Simulation summary

ScCo2Sn (Fm-3m) by MACE-MPA-0 (machine-learned potential) -> average volume per atom 14.8 Å³ per atom; vs measured: volume = 14.81 Å³/atom (diffraction)
Na₃RuH₇ (P4₂/mnm, #136), negative charge carriers (e⁻) by HSE06 with spin–orbit coupling -> S at carrier concentration 1e+18 cm⁻³ and T = 900 K -673 μV/K, S at carrier concentration 1e+19 cm⁻³ and T = 900 K -475 μV/K, S at carrier concentration 1e+20 cm⁻³ and T = 900 K -278 μV/K, S at carrier concentration 1e+21 cm⁻³ and T = 900 K -104 μV/K
TaVB₄ (Immm, #71) by r2SCAN meta-GGA -> Fermi-level DOS including spin-orbit effects 0.25 per eV per atom, binding energy per atom relative to free atoms (SOC included) 6.87 eV per atom
SrZnB₂O₅ (C2, #5) by r2SCAN meta-GGA -> compression modulus 68 GPa
RhAsS (P213), at 600 K by r2SCAN meta-GGA -> frequency at 50% cumulative lattice thermal conductivity 89 cm-1, frequency at 90% cumulative lattice thermal conductivity 147 cm-1
MgCrF₆ (P312, #149) by r2SCAN+U -> d_NN(Cr–F) 1.83 angstrom, d_NN(Mg–F) 2.00 angstrom
Cu₁₄AlSi (Amm2, #38) by r2SCAN meta-GGA -> CIELAB lightness 88, a* value -1, CIELAB yellow-blue coordinate b* 9, C*_ab 9
C₁₂H₁₄Cl₂N₂Pd (P1̄, #2) by r2SCAN+rVV10 -> formation energy -0.15 eV per atom
HfZrMo₄ (F4̄3m, #216), on the lattice of HfZrCo4 by DFT-LDA -> DOS near E_F (about ±0.2 eV) 0.645 states/eV per atom
scottyite (BaCu₂Si₂O₇) by HSE06 hybrid DFT -> calculated band gap 4.23 eV
V₆SiSb (Pm3̄, #200) by r2SCAN meta-GGA -> V–V nearest-neighbor distance 2.27 angstrom, d_NN(V–Si) 2.65 angstrom, d_NN(V–Sb) 2.71 angstrom
V₄ZnC₃ (P6₃/mmc, #194) by r2SCAN meta-GGA -> calculated band gap 0.00 eV
monoclinic samarium niobate, negative charge carriers (e⁻) by r2SCAN with spin–orbit coupling -> S at carrier concentration 1e+18 cm⁻³ and T = 900 K -794 μV/K, S at carrier concentration 1e+19 cm⁻³ and T = 900 K -596 μV/K, S at carrier concentration 1e+20 cm⁻³ and T = 900 K -398 μV/K, S at carrier concentration 1e+21 cm⁻³ and T = 900 K -205 μV/K
Au(001) in contact with MoSi-ended Mo₅Si₃(110) by r2SCAN+rVV10 -> ideal work of separation 3.30 J m-2, effective work of adhesion min(W_sep, 2γ_metal) 2.79 J m-2, Young contact angle θ_Y 0 deg, film–substrate separation 1.76 angstrom
triple perovskite barium cobalt niobate by r2SCAN+U -> first-order pressure coefficient of the electronic gap -32.9 meV/GPa, calculated change in band gap per unit volumetric strain 4.84 eV, calculated derivative of the smallest direct gap with respect to ln V 4.42 eV, log-log slope of magnetic moment versus volume -0.04, bulk modulus under hydrostatic loading 147 GPa
LaIrAl (Pbcm, #57) by r2SCAN meta-GGA -> formation energy -0.88 eV per atom
cesium tellurite (P321, #150) by r2SCAN+rVV10 -> V_zz at the Te nucleus -37.5 ×10²¹ V/m², electric field gradient asymmetry η at the tellurium nucleus 0.00, V_zz at the O nucleus 10.5 ×10²¹ V/m², electric field gradient asymmetry η at the oxygen nucleus 0.13, size of the O NMR quadrupolar coupling C_Q 6.49 MHz, max. NQR freq. (O) 1.94 MHz
Ag₄ZnAl₇ (P3̄m1, #164) by r2SCAN meta-GGA -> C11 128 GPa, C12 72.9 GPa, C13 76.9 GPa, C33 181 GPa, C44 50.3 GPa, C14 -5.6 GPa
FeNi₂Ga (P4/mmm, #123) by DFT (PBEsol) -> average volume per atom 11.3 Å³ per atom
CsFePuCl₆ (C2, #5) by r2SCAN+U -> Fe-projected spin moment magnitude from a calculation with spin-orbit coupling 3.62 μB, Pu-projected spin moment magnitude from a calculation with spin-orbit coupling 4.55 μB, total spin magnetic moment with spin-orbit coupling 0.86 μB per formula unit
SrCaBi (P4/nmm, #129) by r2SCAN+rVV10 -> reflectance at 450 nm 41 %, reflectance at 550 nm 30 %, reflectance at 633 nm 33 %, reflectance at 650 nm 32 %
YPdGe₃ (Cmmm, #65) by r2SCAN meta-GGA -> Drude plasma energy ħΩ_p 4.28 eV, root-mean-square Fermi velocity 7.45 ×10⁵ m/s, figure of merit ρ_0λ 21.4 ×10⁻¹⁶ Ω m², min. plasma freq. 2.39 eV, maximum plasma frequency 5.06 eV, figure of merit ρλ along the optimal transport axis 15.2 ×10⁻¹⁶ Ω m²
TiIr3B4 (P63/m) by r2SCAN meta-GGA -> CIELAB lightness 76, a* value 1, CIELAB yellow-blue coordinate b* 2, C*_ab 2
BaAgAlF6 (P312) by DFT (PBEsol) -> calculated band gap 2.91 eV